Compound & Symmetry & System & experiment & Functional & Remark & Volume [Å³ per atom] \\
\hline
carbon ditelluride & Pbcn & - & - & rVV10 & - & 33.7 \\
InAu$_{6}$Sc$_{2}$ & C2/m & - & - & GGA-PBEsol & - & 18.1 \\
ruthenium monoboride & P6$_{3}$/mmc & - & - & HSE & - & 9.9 \\
Cu$_{2}$AgS$_{2}$O$_{10}$ & C2/m & -2% uniaxial strain parallel to [010] & - & GGA-PBEsol & - & 11.9 \\
GaInAsP & P1 & - & - & GGA-PBEsol & - & 25.2 \\
Au$_{4}$Ni$_{4}$Zr & I4/mmm & - & - & r²SCAN & - & 14.8 \\
VC$_{10}$O$_{6}$N$_{3}$H$_{8}$ & C2 & - & volume = 10.31 Å³/atom (293 K, diffraction) & r2SCAN+rVV10 & - & 9.7 \\
Al$_{2}$TaTi$_{3}$C$_{2}$ & P3m1 & - & - & OFR2 & - & 13.8 \\
Fe$_{6}$CGe$_{2}$ & P$\bar{6}$2m & - & - & HSE & doubtful: the cell isn't fully relaxed & 12.4 \\
Ba$_{3}$Ti$_{3}$O$_{12}$B$_{2}$ & P$\bar{6}$2m & - & volume = 13.03 Å³/atom (diffraction) & r²SCAN & - & 12.8 \\
Ca10Al6Si13N30 & P1 & - & - & r²SCAN & - & 11.7 \\
ZrPd$_{2}$CoO$_{6}$ & P$\bar{1}$ & - & - & r2SCAN+U & - & 11.4 \\
CuRuY$_{2}$ & P4/mmm & - & - & r²SCAN & - & 20.3 \\
TiNiTe$_{2}$ & Pmna & - & - & r2SCAN+rVV10 & - & 22.7 \\
Cu$_{5}$Pd$_{6}$As & Immm & - & - & r²SCAN & - & 13.5 \\
Ru$_{2}$AcGe$_{2}$ & Pnma & - & - & r²SCAN & - & 20.7 \\
Pb$_{2}$Zn$_{2}$SSe$_{2}$Te & Amm2 & - & - & GGA-PBEsol & - & 29.4 \\
Sn5C3 & I-42m & - & - & r²SCAN & - & 20.0 \\
Cd$_{2}$Mg$_{2}$TeSe$_{3}$ & P$\bar{4}$m2 & - & - & r2SCAN+rVV10 & - & 28.6 \\
C$_{14}$H$_{14}$CuIN$_{2}$O$_{2}$ & Pc & - & - & r2SCAN+rVV10 & - & 10.5 \\
Cr2NbO6 & Pbcn & - & - & r2SCAN+U & - & 10.2 \\
InCa$_{3}$O & Pm$\bar{3}$m & - & - & GGA-PBEsol & - & 22.4 \\
CsPdHg3 & Pm-3m & - & - & r²SCAN & - & 31.2 \\
SnPdCa & P$\bar{6}$2m & - & - & r²SCAN & - & 22.3 \\
Sr$_{2}$Cr$_{0.75}$Al$_{0.25}$TaO$_{6}$ & Fm$\bar{3}$m & substitutionally disordered alloy & - & r2SCAN+U & The cell didn't keep the structure that is given, since the atoms of one kind of site moved 0.18 Å together, so its values are those of a distorted form & 12.2 \\
spinel MgSc2Se4 & Fd-3m & - & - & LDA & - & 24.0 \\
GaTiSi & Cmcm & biaxial ε$_{∥}$ = -1.2%, (001) plane & - & SevenNet-0 (machine-learned potential) & - & 15.0 \\
BiSF & P3m1 & - & - & r2SCAN+rVV10 & - & 20.0 \\
Hf$_{2}$GeSiO$_{8}$ & I$\bar{4}$ & - & - & SevenNet-0 (machine-learned potential) & - & 10.2 \\
IrSc$_{3}$O & Pm$\bar{3}$m & - & - & r²SCAN & - & 15.8 \\
RuSb$_{3}$O$_{7}$ & C2 & - & - & r²SCAN & - & 13.6 \\
CoSr$_{2}$O$_{3}$ & Immm & - & - & BEEF-vdW & - & 15.0 \\